Computed values

Compound, Symmetry, System, Method, Result, observed
LiCoSe2, P-3m1, -, hybrid DFT (HSE06), calculated smallest direct gap 1.74 eV; calculated band gap with SOC 1.07 eV, -
K2Cu3Zn(PO4)3F, P21/m, -, hybrid DFT (HSE06), calculated smallest direct gap 4.06 eV, -
lutetium nitride, Fm-3m, on the r2SCAN structure, r2SCANh, calculated smallest direct gap 1.54 eV, smallest direct gap = 1.6 eV (optical interband edge)
RbNiPaTe3, P21/m, -, hybrid DFT (HSE06), calculated smallest direct gap 0.88 eV, -
KNbB2O6, Pmn21, -, PBE0, calculated smallest direct gap 6.04 eV; ρ_calc 3.01 g/cc, -
C14H14N2Na2O5, Pc, -, hybrid DFT (HSE06), calculated smallest direct gap 3.68 eV; calculated band gap with SOC 3.68 eV, -
C12H30N4O4, P-1, -, hybrid DFT (HSE06), calculated smallest direct gap 7.15 eV; calculated band gap with SOC 7.08 eV, -
SrGe2O5, Pnma, -, hybrid DFT (HSE06), calculated smallest direct gap 4.60 eV, -